| crystal | space group | case | functional | remark | result | measured |
|---|---|---|---|---|---|---|
| monoclinic zirconium molybdenum oxide ZrMoO$_{5}$ | C2/c, No. 15 | nitrogen on the oxygen site (site 2 of 3), 10% N doping | r2SCAN meta-GGA | - | net μ$_{spin}$ per cell 1 μB; largest local spin magnetic moment μ$_{spin}$ 0.401 μB | - |
| Fddd TiSi2(111) on P63/mmc MoSe2(0001) | - | - | r2SCAN+rVV10 | this method failed a lab check: work of separation | ideal work of separation 0.40 J/m² | - |
| Yb5Pt3 | P63/mcm | - | r2SCAN meta-GGA | - | electron occupation of the 5d subshell per ytterbium atom 1.7; band center ε_5d − E$_{F}$ of occupied Yb states -2.72 eV; electron occupation of the 4f subshell per ytterbium atom 13.7; band center ε_4f − E$_{F}$ of occupied Yb states -0.26 eV; electron occupation of the 5d subshell per platinum atom 9.0; band center ε_5d − E$_{F}$ of occupied Pt states -3.36 eV | - |
| CsAl2P5O16 | Pc | - | r2SCAN meta-GGA | - | average Bader charge of Cs 0.93 e; average Bader charge of Al 2.63 e; average Bader charge of P 3.89 e; average Bader charge of O -1.60 e | - |
| monoclinic barium strontium molybdenum nitride Ba$_{7}$Sr$_{5}$Mo$_{4}$N$_{16}$ | P2$_{1}$, No. 4 | - | r2SCAN + spin-orbit coupling | - | energy separation of the spin-split valence bands 0.00 meV; spin splitting of the conduction band 1 meV | - |
| tetragonal intermetallic Pd$_{2}$AgHg | P4/mmm, No. 123 | - | r2SCAN meta-GGA | - | volume per atom 16.8 Å^3/atom | - |
| β-Ga$_{2}$O$_{3}$ | - | gallium vacancy diffusion, q=-3 | HSE06 hybrid DFT | not checked against measurements | E$_{m}$ (second-shortest jump, 3.11 Å) 2.37 eV | - |
| rhombohedral intermetallic Sc$_{4}$Co$_{2}$Au | R-3m, No. 166 | - | r2SCAN meta-GGA | - | formation enthalpy -0.32 eV per atom | - |
| BiUS4 | P2/m | - | r2SCAN+rVV10 | - | area-normalized exfoliation energy 15.4 meV/Å²; exfoliation energy per atom 71 meV/atom; exfoliation energy from a more stable stacking 15.8 meV/Å² | - |
| orthorhombic FGeN | Cmc2$_{1}$, No. 36 | - | r2SCAN+rVV10 | - | absolute value of eQV_zz/h at the nitrogen nucleus 4.55 MHz; maximum nitrogen nuclear quadrupole resonance (NQR) frequency 3.43 MHz; zz component of the F electric-field-gradient tensor in its principal axis system 16.0 ×10²¹ V/m²; F quadrupolar asymmetry parameter η$_{Q}$ 0.21 | - |
| orthorhombic molybdenum telluride MoTe$_{2}$ | Cmce, No. 64 | - | r2SCAN+rVV10 | - | hull distance 12 meV/atom; cohesive energy per atom 3.96 eV per atom; ρ$_{calc}$ 7.39 g/cm^3; formation energy with SOC -0.286 eV per atom | MoTe2 (P21/m): formation enthalpy -84 kJ/mol, or -0.2902 eV/atom (powder, 298.15 K, quoted from O'Hare and Hope); MoTe2 (P63/mmc): cohesive energy 4.05 eV per atom (heats of formation); MoTe2 (hexagonal, P63/mmc): density 7.7 g/cm³ (298 K) |
| orthorhombic OSe$_{2}$Y$_{2}$ | Pnma, No. 62 | - | r2SCAN meta-GGA | - | zz component of the O electric-field-gradient tensor in its principal axis system -0.82 ×10²¹ V/m²; O quadrupolar asymmetry parameter η$_{Q}$ 0.16; absolute value of eQV_zz/h at the oxygen nucleus 0.508 MHz; maximum oxygen nuclear quadrupole resonance (NQR) frequency 0.152 MHz | - |